Benchmark for CsCl-type TiFe

Density
- lab: 6.5 g/cm³ (CsCl type)
- calculated, GGA-PBEsol: 6.969 g/cm³
- calculated, GGA-PBE: 6.681 g/cm³
- calculated, r²SCAN: 6.79 g/cm³

C12
- lab: 86 GPa (B2 (CsCl type), ultrasonic resonance and velocity)
- calculated, r2SCAN+D3: 101 GPa
- calculated, optB86b-vdW: 103 GPa
- calculated, revPBE+D3: 106 GPa
- calculated, MS2: 96.7 GPa
- calculated, GGA-PBE: 97.1 GPa
- calculated, r²SCAN: 97.25 GPa
- calculated, LDA: 120 GPa
- calculated, GGA-PBEsol: 107.8 GPa
- calculated, MACE-MPA-0 (machine-learned potential): 92.04 GPa
- calculated, B3LYP: 86.7 GPa
- calculated, revTPSS: 105 GPa
- calculated, PET-OMat-S (machine-learned potential): 101.3 GPa
- calculated, vdW-DF-cx: 106 GPa
- calculated, PBE+D3: 105 GPa

C11
- lab: 310 GPa (B2 (CsCl type), ultrasonic resonance and velocity)
- calculated, LDA: 439.2 GPa
- calculated, OFR2: 426 GPa
- calculated, vdW-DF3-opt2: 405 GPa
- calculated, GGA-PBEsol: 417.6 GPa
- calculated, MS2: 421 GPa
- calculated, revTPSS: 427 GPa
- calculated, EAM (force field): 175.2 GPa
- calculated, AM05: 419 GPa
- calculated, revPBE+D3: 427 GPa
- calculated, GGA-PBE: 386 GPa
- calculated, rev-vdW-DF2: 401 GPa
- calculated, vdW-DF2: 344 GPa
- calculated, MACE-MPA-0 (machine-learned potential): 341 GPa
- calculated, r²SCAN: 426 GPa

Debye temperature
- lab: 529 K (CsCl type, Mossbauer lattice temperature from 78-295 K slope, bare Fe atom mass assumed, 57Fe Mossbauer recoil-free fraction)
- calculated, vdW-DF-cx: 548 K
- calculated, GGA-PBE: 539 K
- calculated, RPBE: 534 K
- calculated, optB86b-vdW: 542 K
- calculated, LDA: 543 K
- calculated, revPBE+D3: 576 K
- calculated, r²SCAN: 585 K
- calculated, BEEF-vdW: 544 K
- calculated, revTPSS: 582 K
- calculated, PET-OMat-S (machine-learned potential): 530 K
- calculated, PET-OMAD-S (machine-learned potential): 513.3 K
- calculated, r2SCAN+D3: 593 K
- calculated, GGA-PBEsol: 549.1 K
- calculated, r2SCAN+D4: 588 K

Heat capacity at 300 K
- lab: 46.75 J/(mol K) (heat capacity, 298 K)
- calculated, r2SCAN, quasi-harmonic to first order, at constant pressure, with the electrons' part, if any: 44.8 J/(K mol TiFe)
- calculated, GGA-PBEsol: 45.5 J/(K mol TiFe)
- calculated, PET-OMAD-S (machine-learned potential): 45.6 J/(K mol TiFe)

C44
- lab: 74.9 GPa (B2 (CsCl type), ultrasonic resonance and velocity)
- calculated, EAM (force field): 92.83 GPa
- calculated, BLYP: 62.8 GPa
- calculated, r2SCAN+rVV10: 95.2 GPa
- calculated, LDA: 75.3 GPa
- calculated, PET-OMAD-S (machine-learned potential): 73.76 GPa
- calculated, OFR2: 89.9 GPa
- calculated, GGA-PBEsol: 76.54 GPa
- calculated, revTPSS: 93.4 GPa
- calculated, r²SCAN: 93.1 GPa
- calculated, GGA-PBE: 75.68 GPa
- calculated, rev-vdW-DF2: 75.6 GPa
- calculated, vdW-DF3-opt2: 75.8 GPa
- calculated, B3LYP: 111 GPa
- calculated, MS2: 117 GPa

Lattice constant a
- lab: 2.976 Å (superlattice lines not definitely detectable, X-ray diffraction)
- lab: 2.978 Å (CsCl type, about 50 at% Fe)
- calculated, r2SCAN0: 3.1 Å
- calculated, vdW-DF-cx: 2.919 Å
- calculated, optB88-vdW: 2.943 Å
- calculated, GGA-PBEsol: 2.913 Å
- calculated, optB86b-vdW: 2.93 Å
- calculated, r²SCAN: 2.938 Å
- calculated, PBE0: 3.07 Å
- calculated, LAK: 3.094 Å
- calculated, revTPSS: 2.923 Å
- calculated, LDA: 2.885 Å
- calculated, BLYP: 2.985 Å
- calculated, HSE: 3.075 Å
- calculated, RPBE: 2.978 Å
- calculated, GGA-PBE: 2.953 Å

Resistivity at 300 K
- lab: 16.7 μΩ cm (CsCl type, 298 K, residual resistivity ratio 8)
- calculated, r²SCAN: 6.61 μΩ cm
- calculated, GGA-PBEsol: 7.1 μΩ cm

Formation energy
- lab: -45 kJ/mol, or -0.2332 eV/atom (formation enthalpy, 298 K, solution calorimetry in liquid Al)
- lab: -45 kJ/mol, or -0.233 eV per atom (formation enthalpy, at 298 K, by solution calorimetry)
- calculated, LDA: -0.547 eV/atom
- calculated, LAK: -0.071 eV/atom
- calculated, PET-OMat-S (machine-learned potential): -0.425 eV/atom
- calculated, AM05: -0.44 eV/atom
- calculated, BLYP: -0.44 eV/atom
- calculated, r2SCAN+rVV10: -0.242 eV/atom
- calculated, SevenNet-0 (machine-learned potential): -0.478 eV/atom
- calculated, r2SCAN+D3: -0.256 eV/atom
- calculated, OFR2: -0.424 eV/atom
- calculated, r²SCAN: -0.229 eV/atom
- calculated, PBE+D3: -0.473 eV/atom
- calculated, HSE: -0.136 eV/atom
- calculated, GGA-PBE: -0.428 eV/atom
- calculated, GGA-PBEsol: -0.48 eV/atom